Simulation summary

Q: What does r2SCAN+U shifted to the HSE06 gap give for Mn₂O₃(OH) (Pmc2₁)?
A: The n(0) is 2.32, the high-frequency dielectric constant ε∞ is 5.39, the index of refraction at 589 nm is 2.45, the birefringence in the long-wavelength limit is 0.216, the birefringence (λ = 589 nm) is 0.238 and the Abbe number Vd is 13.

Q: What does r2SCAN+rVV10 give for Im-3m Mo(100) on I-42m Zr3GeO8(001) (remark: this method failed a lab check: work of separation)?
A: The work of separation is 2.37 J/m2.

Task: estimate the SCAN+rVV10 result for Li₂HgSiSe₄ (Ama2) (remark: doubtful: it includes the strain energy of another functional's geometry).
Answer: ΔEf -0.80 eV per atom

Q: What does r2SCAN with HSE06 band edges give for a missing N atom in Sr₅Mo₂N₇ (P1̄) (Wyckoff site 2i, x = 0.47, y = 0.35, z = 0.42) (remark: further charges may be stable)?
A: The ZPL position for hole capture by a center of charge 0 is 1.50 eV, the relaxation energy E_rel (hole capture, initial charge 0) is 0.46 eV, the mean phonon energy Eph for capture of a hole by the 0 charge state is 72 meV, the lower limit of the Huang-Rhys parameter for hole capture at q = 0 is 6.3, the ΔEb (classical, nonradiative hole capture, q = 0) is 0.59 eV and the PL band maximum ħω_max for radiative capture of a VBM hole in charge state 0 is 1.04 eV.

Task: estimate the an estimate of Ce³⁺'s light (PBEsol ΔSCF and a learned potential's force constants) result for Sr₂Y₂Hf₂O₉ (P3̄c1).
Answer: predicted Stokes shift ΔS of the Ce³⁺ activator 0.32 eV and estimated PL linewidth of each Ce(III) doublet component at room temperature 236 meV

Q: What does r2SCAN give for IrInF₆ (R3̄m)?
A: The ΔEf is -1.97 eV per atom.

Q: What does r2SCAN give for Ti₃Ru₃Pt₂ (P2/m)?
A: The ρ is 11.81 g/cm3, the decomposition energy ΔEd (compound minus competing phases) is 126 meV/atom, the cohesive energy per atom is 6.22 eV per atom and the N(EF) is 0.35 per eV per atom.

Q: What does r2SCAN give for K₂Pt(CN)₄I₂ (P2₁/c)?
A: The E(VB) − E(VB−1) is 0.06 eV.

Q: What does r2SCAN give for KVO₂(SeO₄)·3H₂O (P2₁)?
A: The formation energy relative to the convex hull is 3 meV/atom, the cohesive energy per atom is 4.02 eV per atom and the ρ is 2.68 g/cm3.

Q: What does r2SCAN give for BaW₂P₂ (I4/mmm)?
A: The total DOS at the Fermi energy calculated with SOC is 0.38 per eV per atom.

Task: estimate the r2SCAN+rVV10 result for Sr₅As₄ (Cmce).
Answer: elastic constant C44 21.3 GPa, elastic constant C55 32.2 GPa and elastic constant C66 15.6 GPa

Q: What does r2SCAN give for Ti11Rh9Pt4 (Cmmm)?
A: The Ti 3d projected DOS at the Fermi level (states/eV per Ti atom) is 0.66, the Rh 4d projected DOS at the Fermi level (states/eV per Rh atom) is 0.22 and the Pt 5d projected DOS at the Fermi level (states/eV per Pt atom) is 0.18.

Task: estimate the r2SCAN result for Pt₉AgIn₂ (P4/mmm).
Answer: 400–700 nm absorption cross section per volume of a sphere in water in the small-particle limit 15 μm²/μm³ and 700–1350 nm absorption cross section per volume of a sphere in water in the small-particle limit 3.9 μm²/μm³

Task: estimate the MVS result for ordered Sr₀.₇₅Ca₀.₂₅Al₂ (Cm).
Answer: average DOS within approximately ±0.4 eV of the Fermi level 0.424 states/eV per atom

Q: What does r2SCAN+rVV10 shifted to the HSE06 gap give for GeBr2 (Cmce)?
A: The direct absorption edge (α = 1 μm⁻¹) is 3.16 eV, the calculated absorption threshold measured from the band-gap energy is 0.31 eV, the direct absorption edge (α = 10 μm⁻¹) is 3.69 eV, the direct-transition absorption coefficient α(589 nm) is 0.00 per μm and the ideal solar cell efficiency for a 0.5 μm thick absorber with direct absorption only is 3.2 %.

Q: What does a dielectric-dependent hybrid+SOC give for the interface of YLu0.25Ga0.75O3 with PbTiO3 on a (001) YLu0.25Ga0.75O3 substrate?
A: The valence band lineup (YLu0.25Ga0.75O3 measured from PbTiO3) is -1.230 eV, the calculated band gap of YLu0.25Ga0.75O3 is 6.165 eV and the calculated band gap of PbTiO₃ is 2.311 eV.

Q: What does HSE06 give for the (11-20) surface of RaPbTeO6 (P312) (8.3 Å film)?
A: The calculated Eg^dir is 3.121 eV.

Q: What does r2SCAN give for Ti₂Ni₉Ga (P4/mmm)?
A: The closest Ni–Ga contact distance is 2.50 Å, the shortest Ni–Ni distance is 2.50 Å and the closest Ti–Ni contact distance is 2.50 Å.

Q: What does r2SCAN give for LiCeSbO (P4/nmm)?
A: The electric field gradient Vzz at Li is -0.06 ×10²¹ V/m², the ηQ(Li) is 0.63, the Li quadrupolar coupling magnitude is 0.055 MHz, the highest-frequency Li NQR line is 0.029 MHz, the electric field gradient Vzz at Sb is -18.9 ×10²¹ V/m² and the ηQ(Sb) is 0.95.

Q: What does r2SCAN+rVV10 give for PdNb₂Se₆ (C2/m)?
A: The calculated E_gap is 0.00 eV.

Q: What does r2SCAN give for Ba₃AlO₄F(1 0 0) (Pnma) (terminated by O over Ba)?
A: The calculated band gap at the surface is 2.89 eV.

Q: What does r2SCAN give for Rb₂ZrSiO₅ (Pnma)?
A: The mean atomic volume is 14.5 Å^3/atom.

Q: What does r2SCAN give for LaFe₂Ga₂B (P4/mmm)?
A: The B quadrupolar coupling magnitude is 1.35 MHz and the highest-frequency B NQR line is 0.675 MHz.

Task: estimate the r2SCAN+U result for Ag₂Ni₂F₇ (Fd3̄m).
Answer: shear modulus G 30.8 GPa, modulus of elasticity 84.0 GPa, Poisson ratio 0.36, ρ 5.66 g/cm3, modulus of hydrostatic compression 104 GPa and universal anisotropy index A^U 0.01